Computed values

[DFT-r2SCAN] KNaSr2Cl6 [R3], +1.5% uniaxial strain along [11-20]: cell volume per atom = 31.2 Å³/atom
[DFT-r2SCAN] La₃Rh₂Ge₄ [C2/m, no. 12]: cell volume per atom = 22.3 Å³/atom
[DFT-PBEsol] Sn₂GeSi [P4̄m2, no. 115], ε_biax = -0.5% in the (001) plane: cell volume per atom = 27.5 Å³/atom
[DFT-r2SCAN] Ti₂Re₂Rh₂AlSi₂ [I4/mmm, no. 139]: cell volume per atom = 13.9 Å³/atom
[DFT-r2SCAN] Ag6Si2O7 [C2/m]: cell volume per atom = 14.2 Å³/atom [experimental value: volume = 14.11 Å³/atom (diffraction)]
[DFT-r2SCAN] Zr₅Co₂ [C2/c, no. 15]: cell volume per atom = 19.7 Å³/atom
[r2SCANh] cubic ZnS: cell volume per atom = 19.6 Å³/atom [experimental value: volume = 19.78 Å³/atom (diffraction)]
[DFT-HSE06] Ga₃BP₃Sb [Amm2, no. 38]: cell volume per atom = 19.8 Å³/atom
[DFT-PBEsol] In₃Al₂N₃As₂ [Cm, no. 8]: cell volume per atom = 17.4 Å³/atom
[DFT-r2SCAN] MgLa₂SnO₆ [R3̄, no. 148]: cell volume per atom = 12.9 Å³/atom
[DFT-r2SCAN] La₂AgN [Cmcm, no. 63]: cell volume per atom = 22.8 Å³/atom
[r2SCAN+U+rVV10] MnSiF6·6H2O [P-3]: cell volume per atom = 9.7 Å³/atom
[DFT-r2SCAN] Zr4MoNi [F-43m]: cell volume per atom = 19.9 Å³/atom
[DFT-r2SCAN] Ni2Pt6Ga [P42/mnm]: cell volume per atom = 14.2 Å³/atom
[PET-OMAD-S (machine-learned potential)] MgO, -1% strain applied along the [001] axis: cell volume per atom = 9.3 Å³/atom [experimental value: unstrained MgO (Fm-3m): volume = 9.28 Å³/atom (77 K, diffraction)]
[rVV10] Ti₂Sn₃S₇Se₃ [P3m1, no. 156]: cell volume per atom = 23.1 Å³/atom
[r2SCAN+D4] D023 ZrAl₃ [I4/mmm, no. 139]: cell volume per atom = 17.1 Å³/atom [experimental value: volume = 17.26 Å³/atom (diffraction)]
[r2SCAN+rVV10] YMoSbO₇ [P3̄, no. 147]: cell volume per atom = 15.1 Å³/atom
[DFT-r2SCAN] Na₂CN₂ [C2/m, no. 12]: cell volume per atom = 12.8 Å³/atom
[r2SCAN+rVV10] Cs₃La₂DyS₆ [C2/m, no. 12]: cell volume per atom = 31.0 Å³/atom
[DFT-r2SCAN] Ba₂PtAuAl₄ [Amm2, no. 38]: cell volume per atom = 24.9 Å³/atom
[DFT-r2SCAN] FeZn₆ [Fm3̄m, no. 225], ε_biax = +3% in the (111) plane: cell volume per atom = 15.1 Å³/atom
[DFT-r2SCAN] NiTa₂Ge₂ [C2/m, no. 12]: cell volume per atom = 14.9 Å³/atom
[r2SCAN+rVV10] C₄H₅O₂N₃ [P2₁, no. 4]: cell volume per atom = 8.5 Å³/atom [experimental value: volume = 9.19 Å³/atom (296 K, diffraction)]